Calculated properties

compound, space group, system, measured, method, remark, result
TlReF6, No. 12, -, -, r²SCAN, -, Curie temperature 6.1 K; mean field temperature 8.5 K; Curie Weiss temperature 8.5 K; magnon bandwidth 4.4 meV; spin wave stiffness 9.7 meV Å²; exchange stiffness 0.06 pJ/m
Hg3GeS2Se2, No. 65, lattice fixed to that of Pb3GeS2Se2, -, r²SCAN, -, density of states within about 0.2 eV of the Fermi level 0.335 states/eV per atom
thortveitite (Sc2Si2O7), No. 12, -, density 3.39 g/cm³, HSE, -, calculated least direct gap 6.57 eV; density 3.39 g/cm³; energy above competing phases -26 meV/atom
rock-salt VN, -, -, "shear modulus 142 GPa (NaCl type), Young's modulus 380 GPa (cubic, 298 K); VN (Fm-3m): Poisson's ratio 0.256 (film, VRH average of measured elastic constants), C11 533 GPa (film, line-focus acoustic microscopy), C12 135 GPa (film, line-focus acoustic microscopy)", rVV10, -, isotropic shear modulus 141 GPa; isotropic Young's modulus 362 GPa; isotropic Poisson's ratio 0.281; elastic constant C11 521 GPa; elastic constant C12 152 GPa; elastic constant C13 152 GPa
TiSe, No. 194, -, -, DFT-LDA, -, lowest optical phonon at the zone centre (negative if imaginary) 177.9 cm⁻¹
Ag2PHSe4, No. 1, -, -, HSE, -, calculated least direct gap 2.09 eV; calculated band gap with spin-orbit coupling 1.95 eV
MgSn2O3, No. 62, "(001) surface plane, top layer O, then MgSn, from the bulk band edges", -, r²SCAN, -, surface electron affinity 3.09 eV
SrMnNiAs2, No. 119, "Cr incorporated on the Mn sublattice, sublattice concentration 1/5", -, r²SCAN, -, substitution energy 0.30 eV
KTlSO4, No. 62, -, -, GGA-PBEsol, -, mean surface energy of the equilibrium shape 0.22 J/m²; share of the equilibrium shape on its main form of face 38 %; flatness of the equilibrium shape 1.06; elongation of the equilibrium shape 1.1; sphericity of the equilibrium shape 0.94; formation energy of a 5 nm particle -1.607 eV per atom
Zr7C6, No. 12, -, -, r²SCAN, -, density 6.42 g/cm³; energy above competing phases 13 meV/atom; cohesive energy 7.55 eV/atom; states at Fermi level 0.19 per eV per atom
Ru3IrNiAl5, No. 99, -, -, GGA-PBEsol, -, volume 12.9 Å³ per atom
K2Mg5Sn3, I4/mmm, holes, -, HSE06 + SOC, -, highest power factor over relaxation time (300 K) 6.6 ×10¹⁰ W/(m K² s); highest power factor over relaxation time (600 K) 5.4 ×10¹⁰ W/(m K² s); highest power factor over relaxation time (900 K) 7.0 ×10¹⁰ W/(m K² s)
Sn4GeSe5, I4, -, -, r2SCAN+rVV10, -, mean electron effective mass 0.18 electron masses
Fr2ZnS2, Ibam, -, -, r2SCAN+rVV10, -, gap slope with pressure 157 meV/GPa; calculated gap slope with log volume -3.84 eV; calculated least direct gap slope with log volume -4.27 eV; hydrostatic bulk modulus 24.4 GPa
a-Ga0.5Y0.5O0.91N0.39/4H-SiC stack, -, -, -, r2SCAN with hybrid band edges, a learned potential made the glass; this method failed a lab check: barrier for electrons, electron barrier -0.508 eV
LiMgLaPd2, No. 119, uniaxial [100] strain of -0.8%, -, HSE, -, lowest optical phonon at the zone centre (negative if imaginary) 80.35 cm⁻¹
MgCd2Se3, No. 156, lattice fixed to that of MgCd2S3, -, HSE06@PBE, -, calculated smallest direct gap 2.245 eV
Sr2Ni(PO4)2, P21/c, -, -, HSE, -, calculated least direct gap 5.55 eV
Ba2RhPdGe, P4/nmm, -, -, r²SCAN, -, shear modulus 16.3 GPa; Young's modulus 43.1 GPa; Poisson ratio 0.32; density 6.30 g/cm³; hydrostatic bulk modulus 38.9 GPa; universal anisotropy index 2.4
tetragonal V5Si3, -, -, -, rVV10, -, net magnetic moment 0.00 μB per atom
Rh2ZnSi, No. 123, -, -, GGA-PBEsol, without LO-TO splitting, highest zone-center phonon frequency 380 cm⁻¹
La16YIr15O48, P-1, -, -, r2SCANh, -, density 9.69 g/cm³; energy above competing phases 44 meV/atom
Al17O21N3, P1, "Al vacancy, site 1a at 0.0 1.0 0.51, in the growth that favours it most", -, r2SCAN with HSE06 band edges, further charges may be stable, formation energy with Fermi level at valence band top (charge -2) 9.50 eV; formation energy with Fermi level at valence band top (charge -3) 12.17 eV
orthorhombic SrSnO3, No. 62, "neutral vacancy on the Sr sublattice, Sr-rich limit", -, r²SCAN, -, unrelaxed formation energy 11.08 eV; change of net moment 1.8 μB
Sc6C2O, No. 12, -, -, r²SCAN, -, colour CIELAB (L*) 65; colour CIELAB (a*) 9; colour CIELAB (b*) 5; colour CIELAB (C*) 10
BaCl2·H2O, Pnma, "interstitial Cl, in the growth that favours it most", -, r2SCAN with HSE06 band edges, -, formation energy with Fermi level at valence band top (charge +1) 0.64 eV; formation energy with Fermi level at valence band top (charge 0) 2.75 eV; formation energy with Fermi level at valence band top (charge -1) 4.42 eV
Cs2NaHoI6, No. 87, -, -, r2SCAN+rVV10, -, volume 43.6 Å³ per atom
Ag2ZnSnS3, Ima2, -, -, r2SCAN+rVV10, -, formation energy -0.45 eV per atom
KLiMgO2, No. 12, -, -, r²SCAN, -, electron mass (at 14° from the normal to the ab plane) 0.46 m_e; electron mass (at 14° from a) 0.47 m_e; electron mass (along b) 0.48 m_e
Mn2ZnN, Cmcm, -, -, "PBEsol+DMFT at 600 K with a fixed double counting, paramagnetic", -, paramagnet's gap by DMFT 0.0 eV; largest instantaneous local moment along one axis by DMFT 3.54 μB; lasting local moment by DMFT 3.28 μB
PtSnSe, No. 29, -, -, HSE, -, calculated least direct gap 0.90 eV; calculated band gap with spin-orbit coupling 0.71 eV
A-type Pr2O3, No. 164, -, -, PBE0, 4f levels left out, calculated least direct gap 6.29 eV